First-principles data

r2SCAN predicts that tetragonal AlCu2BS4 [I-4] has a computed band gap of 2.15 eV.
r2SCAN gives tetragonal CoZr2H5 [P4/ncc] a PDOS(E_F) of zirconium 4d orbitals per eV per atom of Zr of 0.51, a PDOS(E_F) of cobalt 3d orbitals per eV per atom of Co of 0.51 and a PDOS(E_F) of hydrogen 1s orbitals per eV per atom of H of 0.008.
r2SCAN+rVV10 gives orthorhombic CuBa2As3 [Fmmm] an interband imaginary permittivity ε″ at 3 eV of 9.7 and an interband imaginary permittivity ε″ at 5 eV of 6.5.
r2SCAN predicts that hexagonal Zr2N2S [P63/mmc] has a r2SCAN band gap at 300 K of 0.79 eV. Measurements on Zr2N2S (P63/mmc) find an optical gap of 2.9 eV (film, nanostructure, 99 nm, ellipsometry).
r2SCAN+U shifted to the HSE06 gap predicts that monoclinic MnH2P2O7 [C2/c] has an energy at which direct absorption first reaches 1 per micrometre of 6.58 eV, a computed absorption threshold measured from the band-gap energy of 0.76 eV, an energy at which direct absorption first reaches 10 per micrometre of 8.30 eV, an absorption coefficient at 589 nm from direct transitions of 0.00 per μm and a η_max of an ideal 0.5 μm thick solar cell (direct transitions only) of 0.0 %.
HSE06 predicts that monoclinic VNaCl4 [C2/c] has a computed lowest direct bandgap of 2.69 eV.
HSEsol gives Rb substituting for K (site 1 of 2) in K2PbZrSe4 [P2/m] (1 in 8) a computed max. energy gap near E_F of 0.973 eV and a computed highest occupied to lowest unoccupied eigenvalue gap of 0.973 eV.
MACE-MPA-0 (machine-learned potential) predicts that tetragonal Ga2Ir2Mg [P4/mbm] (pressurized to 1.5 GPa) has a volume per atom of 15.3 Å3/atom.